K2Ag2NiCl6 in C2/m by HSE06 => calculated band gap E_g 3.73 eV
filled skutterudite EuFe4P12 by r2SCAN => bulk modulus 157 GPa
SnS on WTeS by r2SCAN+rVV10 with HSE06 band edges => conduction band offset ΔE_c (positive if lower in WTeS) 1.28 eV
Ba2RhAu in P21/m by r2SCAN => elastic constant C11 47.4 GPa, elastic constant C12 27.5 GPa, elastic constant C13 22.5 GPa, elastic constant C22 49.3 GPa, elastic constant C23 24.2 GPa, elastic constant C33 55.5 GPa
NbPdZn2 in C2/m by r2SCAN => magnetization M 0.00 μB/atom
MnBrF in P21/m by r2SCAN+SOC => magnetocrystalline anisotropy K 0.25 MJ/m³, E_MCA 0.097 meV per magnetic atom
ErSF in P4/nmm by HSE06 (remark: 4f levels left out) => calculated smallest direct gap 2.24 eV
cubic ScS(100) deposited on B27-TiB(001) by r2SCAN+rVV10 => ideal work of separation (W_sep) 2.13 J m⁻², shortest film–substrate distance 2.37 Å, contact potential V_c -1.11 eV
FeI2Cl2 in Cmmm by HSE06 => largest sphere-integrated Fe moment magnitude 3.88 μB, largest sphere-integrated Cl moment magnitude 0.17 μB
CrNi2Pt8 in C2/m by r2SCAN => density of states at the Fermi energy 0.87 per eV per atom
Na2TlPuI6 in R3 by r2SCAN+rVV10 => E above hull 28 meV per atom, energy of cohesion 2.97 eV per atom, volumetric mass density 5.10 g/cm^3, formation energy per atom including spin-orbit coupling -1.231 eV per atom
MgLaRu in P31m, Au(Ru) defect (next to 3 La and 6 Mg), 1 in 9 by MS-B86bl (remark: doubtful: it includes the strain energy of another functional's geometry) => ΔE_sub -2.53 eV
Sr2CuAsO in P21/m by MACE-MPA-0 (machine-learned potential) => volume 21.6 A^3/atom
Mn2MoSi in Fm-3m, double counting: fixed, bands: r2scan, kelvin: 600 by r2SCAN+DMFT at 600 K with a fixed double counting, paramagnetic => paramagnetic DMFT band gap 0.0 eV, correlation-induced mass enhancement calculated with DMFT 1.20, γ per formula unit (DMFT) 4.4 mJ/(mol K²), largest long-time local moment (z component, paramagnetic DMFT) 0.10 μB, maximum root-mean-square z component of the instantaneous local moment in DMFT 1.74 μB
Al4SSe5 in C2/m by PET-OMAD-S (machine-learned potential) => softest optical mode frequency at q = 0 (negative if unstable) -79.69 cm⁻¹
Y4SnTe2Se in P2/m by r2SCAN+rVV10 => abs. cross section per particle volume (small sphere in water, 400–700 nm) 17 μm²/μm³, abs. cross section per particle volume (small sphere in water, 700–1350 nm) 14 μm²/μm³
Sc3Pd4Zn4 in Immm by r2SCAN => Re ε_r at 633 nm wavelength -11, imaginary permittivity ε″ at 633 nm 16
Sc11Ni4Ga9 in Cmmm by r2SCAN => magnetization M 0.00 μB/atom
Y2Al3Si2 in C2/m by r2SCAN => directionally averaged linear thermal expansion coefficient α_L at 100 K 6.6 10⁻⁶/K, directionally averaged linear thermal expansion coefficient α_L at 200 K 10.9 10⁻⁶/K, directionally averaged linear thermal expansion coefficient α_L at 300 K 12.2 10⁻⁶/K, directionally averaged linear thermal expansion coefficient α_L at 400 K 12.7 10⁻⁶/K, directionally averaged linear thermal expansion coefficient α_L at 500 K 13.0 10⁻⁶/K, directionally averaged linear thermal expansion coefficient α_L at 700 K 13.2 10⁻⁶/K
C12H10Cl2CuN2O5 in P-1 by r2SCAN+rVV10 => magnetization M 0.03 μB/atom
GeBr2 in Pnma, (001) surface by r2SCAN+rVV10 => surface formation energy 0.09 J m⁻²
CuRhSiS4 in Imma by r2SCAN => root mean square displacement (RMSD) of Si along the crystallographic a axis at 298 K 0.070 Å, RMS atomic displacement (Si, b axis, 298 K) 0.078 Å, 298 K rms displacement ⟨u_c²⟩^(1/2) of silicon atoms 0.066 Å, root mean square displacement (RMSD) of S along the crystallographic a axis at 298 K 0.068 Å, RMS atomic displacement (S, b axis, 298 K) 0.068 Å, 298 K rms displacement ⟨u_c²⟩^(1/2) of sulfur atoms 0.066 Å
LaYSb2O8 in I-4 by r2SCAN (remark: signs depend on the cell's orientation) => piezoelectric strain constant d14 -3.4 pC/N, piezoelectric strain constant d15 0.0 pC/N, piezoelectric strain constant d31 0.1 pC/N, piezoelectric strain constant d36 -2.2 pC/N
KTbS2 in R-3m by r2SCAN+rVV10 => modulus of rigidity (G) 32.3 GPa, modulus of elasticity 79.7 GPa, Poisson ratio 0.23, volumetric mass density 4.24 g/cm^3, hydrostatic bulk modulus 49.3 GPa, universal elastic anisotropy index 0.54
Ba3Al2Ge2 in Immm by r2SCAN => bulk modulus 36 GPa
Zn2Ga3Al6 in R-3m by r2SCAN => R(450 nm) 91 %, R(550 nm) 90 %, R(633 nm) 91 %, R(650 nm) 91 %
Ti3NbMoGa3 in P4mm by SevenNet-l3i5 (machine-learned potential) (remark: doubtful: it relaxed to a cell whose proportions differ from the given one's by over 8%) => softest optical mode frequency at q = 0 (negative if unstable) 99.84 cm⁻¹
Ti2Fe2CoIrGa2 in P-4m2 by r2SCAN => density of states at the Fermi energy 0.058 per eV per atom
pyrite-type NiSe2 by HSEsol => formation energy -0.55 eV per atom [experiment: formation enthalpy -115.5 kJ/mol (298.15 K, direct reaction calorimetry)]
ScF3 in Pm-3m by vdW-DF2 => bulk modulus 88 GPa [experiment: bulk modulus 60 GPa (powder, high-pressure diffraction in silicone oil)]
SnGeSTe in R3m, +2.4% biaxial strain in the (0001) plane, other dimensions held by r2SCAN => energy relative to the unstrained structure 9.960 meV per atom, average in-plane stress (tensile positive) 2.418 GPa
Ba2HOI in Cmme by the RPA on formation and cohesion (on r2SCAN's orbitals) => E_coh (RPA) 3.94 eV per atom, formation energy from exact exchange plus RPA correlation (EXX+RPA) -2.03 eV per atom